DFT results

[HSE06] 3C-silicon carbide: computed energy gap = 2.3 eV; vs measured: band gap = 2.3 eV
[PBEsol] half-Heusler NiLuSb (remark: doubtful: the gap is so narrow that the bands may be inverted): average electron effective mass = 0.69 m_e
[r2SCAN+rVV10] rhodium copper antimonide (Rh2CuSb) in I4/mmm, tetragonal: E_f = -0.3 eV/atom
[r2SCAN+U] AgCoO2 in P63/mmc: V/N = 11 A^3/atom
[PBEsol] zircon-type lutetium orthovanadate in I41/amd, tetragonal (remark: doubtful): hole effective mass (harmonic mean over directions) = 6.735 m_e
[r²SCAN] TmPt4Al in I4/mmm: E_f = -1.2 eV/atom
[LDA] aluminum hafnium zirconium carbide (Al4HfZrC5) in Cm, monoclinic, nitrogen incorporated on the carbon sublattice (site 5 of 5), 1/15 substitution: mean density of states in a window of roughly ±0.4 eV centred on EF = 0.134 states/eV per atom
[r2SCAN+rVV10] Rb3SiS3 in C2/m, monoclinic: V/N = 30 A^3/atom
[r2SCAN+U] VF2 in I41/amd: V/N = 15 A^3/atom; vs measured: VF2 (P42/mnm): volume = 12.44 Å³/atom (diffraction)
[r²SCAN] SrPdSn3 intermetallic in I4mm, tetragonal: V/N = 26 A^3/atom; vs measured: volume = 25.77 Å³/atom (diffraction)
[r2SCAN+rVV10] Tm2Ge(TeO6)(TeO3)2 in P3: V/N = 15 A^3/atom
[PBEsol] SrSb2O8C2 in Ccc2, orthorhombic: V/N = 13 A^3/atom